First-principles data

| compound | space group | case | method | bulk modulus B0 [GPa] | experimental value |
|---|---|---|---|---|---|
| brannerite-type magnesium metavanadate | - | - | r2SCAN+rVV10 | 93 | - |
| rocksalt barium telluride | - | - | GGA-PBEsol | 32 | bulk modulus 34.1 GPa (298 K, isothermal) |
| TiMnFe | No. 63 | treated as non-magnetic | r²SCAN | 238 | - |
| KYS2 | No. 166 | external pressure of 2 GPa | GGA-PBEsol | 56 | - |
| B2NP | No. 8 | +1.5% uniaxial strain parallel to [010] | PBE+D3(BJ) | 184 | - |
| W9B4P4 | No. 115 | - | r²SCAN | 296 | - |
| V3PdC | Pm-3m | - | r²SCAN | 208 | - |
| Th3B2C3 | No. 10 | - | r²SCAN | 126 | - |
| CaGaSnH | No. 156 | - | GGA-PBEsol | 47 | - |
| MgCu2-type ZrV2 | - | - | GGA-PBEsol | 151 | bulk modulus 135.1 GPa (resonant ultrasound spectroscopy) |
| TiMo | No. 221 | - | PET-OMAD-S (machine-learned potential) | 161 | - |
| B2 RuAl | Pm-3m | - | GGA-PBEsol | 221 | bulk modulus 208 GPa (polycrystal, experimental column of Table 8) |
| TiVMoC2 | No. 160 | - | GGA-PBEsol | 248 | - |
| beta-cristobalite silica | No. 122 | - | PET-OMAD-S (machine-learned potential) | 22 | SiO2 (amorphous): bulk modulus 36 GPa (adiabatic) |
| BeBO2Br | P21 | - | r2SCAN+rVV10 | 30 | - |
| TiRuAgCu | No. 119 | - | GGA-PBEsol | 187 | - |